Simulation summary

* MoNi5Cu2 (space group I4/mmm, #139): DFT-r2SCAN shear modulus of elasticity 86.4 GPa, Young's modulus (Y) 229 GPa, Poisson coefficient 0.32, density ρ 9.52 g/cm^3, bulk modulus 215 GPa, elastic anisotropy index Aᵁ 0.88
* Fr4ZnP2 (space group R-3m, #166): DFT-r2SCAN effective mass of electrons 0.24 m_0
* ScTe4 (space group P4/mcc, #124): PBEsol + spin-orbit coupling temperature coefficient of resistance (TCR) at 300 K 0.35 % per K, electrical resistivity at 77 K 10 μΩ·cm, ρ_wire (8 nm, 300 K, best of three axes) 57 μΩ·cm, current-weighted electron mean free path at 300 K 5.7 nm, Drude scattering time τ at 300 K 9.7 fs, electronic thermal conductivity κ_e at 300 K estimated using the Wiedemann-Franz law 14 W m-1 K-1
* Cs2GeCl3F (space group Pnma, #62): DFT-r2SCAN magnetic moment per atom 0.00 μB per atom
* Rb3PdF5 (space group P4/mbm, #127): DFT-r2SCAN avg. Bader vol. (Rb) 25.1 Å3, avg. Bader vol. (Pd) 20.5 Å3, avg. Bader vol. (F) 16.1 Å3
* BaAg2 (space group I41/amd, #141): DFT-r2SCAN unscreened Drude ħω_p 3.59 eV, minimum unscreened plasma energy over polarizations 3.09 eV, first (lowest) plasmon energy 7.22 eV, plasmonic FOM (−Re ε/Im ε) at 633 nm 0.66, solar absorptance of an opaque sample 39 %, daylight transmittance of a 10 nm film 42 %
* Zn4Se3Te (space group Pmm2), +5.4% shear strain between [100] and [001]: rVV10 computed band gap 0.85 eV
* Cs2BaBe2F8 (space group R-3m, #166): DFT-HSE06 computed E_g (direct) 9.49 eV, computed band gap with SOC 9.44 eV
* CH5Br3SZn (space group P1): r²SCAN+rVV10 ΔE_hull 4 meV atom⁻¹, cohesion energy 3.04 eV atom⁻¹, density ρ 3.01 g/cm^3
* Zr2Pd2InSb (space group I-42d, #122): DFT-r2SCAN second-order elastic constant C11 192 GPa, second-order elastic constant C12 93.2 GPa, second-order elastic constant C13 93.5 GPa, second-order elastic constant C33 188 GPa, second-order elastic constant C44 64.5 GPa, second-order elastic constant C66 64.4 GPa
* AuGeS (space group Pca21): DFT-HSE06 computed band gap with SOC 0.00 eV
* Cr2W5 (space group C2/m, #12): MACE-MPA-0 (machine-learned potential) cell volume per atom 14.9 Å^3/atom
* SrPd3Pt2 (space group P6/mmm, #191): DFT-r2SCAN average Bader charge of Sr 1.45 e, average Bader charge of Pd -0.15 e, average Bader charge of Pt -0.50 e
* MgNi12B5 (space group Immm, #71): DFT-r2SCAN CIELAB lightness L* 81, CIE a* 1, CIELAB b* (+ yellow, − blue) 2, CIELAB chroma C* 2
* Sc3RuRh2Ge3 (space group Amm2, #38): DFT-r2SCAN imaginary part of the interband dielectric function at 3 eV 19, imaginary part of the interband dielectric function at 5 eV 8.2
* Sc2S3 (space group Cmc21, #36): DD-r²SCANH computed band gap 2.31 eV [experiment: Sc2S3 (Fddd): band gap = 2.53 eV (powder, diffuse reflection spectroscopy)]
* TmNi2P2 (space group I4/mmm): DFT-r2SCAN shear modulus of elasticity 91.8 GPa, Young's modulus (Y) 232 GPa, Poisson coefficient 0.26, density ρ 8.53 g/cm^3, bulk modulus 164 GPa, elastic anisotropy index Aᵁ 0.33
* YZrBi (space group I4/mmm, #139): DFT-HSE06 cell volume per atom 26.4 Å^3/atom
* Nb8Co7Ge8 (space group F-43m, #216): DFT-r2SCAN cell volume per atom 15.5 Å^3/atom
* Zr2Co3Ru (space group R-3m, #166): DFT-r2SCAN Curie temp. 496 K, mean-field estimate of the ordering temperature 795 K, Θ_CW 795 K, spin wave (SW) bandwidth W_SW 505 meV
* RhV2Te6 (space group C2/m, #12): r²SCAN+rVV10 principal component of the electric field gradient at the rhodium site -1.39 ×10²¹ V/m², quadrupole asymmetry parameter for rhodium 0.54, principal component of the electric field gradient at the vanadium site 2.85 ×10²¹ V/m², quadrupole asymmetry parameter for vanadium 0.23, absolute value of eQV_zz/h at the vanadium nucleus 3.59 MHz, highest ν_NQR(V) 0.764 MHz
* FeCo3 (space group Pm-3m, #221): r²SCAN + spin-orbit coupling orbital contribution to the Fe magnetic moment with spins oriented along the a axis 0.046 Bohr magnetons, orbital contribution to the Co magnetic moment with spins oriented along the a axis 0.071 Bohr magnetons
* Rb3RhH6 (space group Fm-3m), at 6 GPa: DSH computed band gap 6.35 eV
* 2H-CuAlO2 (space group P63/mmc), O vacancy, in the growth that favours it most: r²SCAN with HSE06 band edges (remark: further charges may be stable) ΔE_f(q = +2) with the Fermi energy at the VBM 2.72 eV, ΔE_f(q = +1) with the Fermi energy at the VBM 3.25 eV, ΔE_f(q = 0) with the Fermi energy at the VBM 4.34 eV
* AcLaTl2Se4 (space group P2/m, #10): HSE12s Debye temperature derived from elastic moduli 175.5 K
* CuTa2O6 (space group Imm2, #44), titanium-on-tantalum substitution (Ti_{Ta}), substituted fraction x = 1/8: vdW-DF2 (remark: doubtful: it includes the strain energy of another functional's geometry) substitutional energy 1.64 eV
* FeCm2SbO7 (space group Imma, #74): r²SCAN+U n(Sb 5s) per atom summed over filled states 0.7, occupied Sb 5s band centre relative to the VBM -8.96 eV, n(Sb 5p) per atom summed over filled states 1.1, occupied Sb 5p band centre relative to the VBM -5.75 eV, n(O 2p) per atom summed over filled states 5.0, occupied O 2p band centre relative to the VBM -3.37 eV
* Na2ZnSnO4 (space group Pc, #7): DFT-r2SCAN density ρ 4.20 g/cm^3, energy above the convex hull of competing phases 122 meV atom⁻¹, cohesion energy 4.01 eV atom⁻¹
* SrPb2O2I2 (space group C2/m, #12), (001) in-plane biaxial strain of +3%: rVV10 strain energy 9.535 meV atom⁻¹, ⟨σ_∥⟩ (tension positive) 1.722 GPa
* ScV(PO4)2 (space group C2/m): r²SCAN+U ΔE_hull 31 meV atom⁻¹, density ρ 3.51 g/cm^3
* LaCuBi2 (space group P4/nmm): r²SCAN+rVV10 DOS at the Fermi level (SOC included) 0.33 per eV per atom
* CaNb2O4 (space group Pbcm, #57), chlorine-on-oxygen substitution (Cl_{O}), 4d site at (0.49, 0.64, 0.25): DFT-HSE06 (remark: further charges may be stable) (+1/-1) level relative to the valence band maximum 0.99 eV, (+1/-1) level's depth below the conduction band minimum 1.08 eV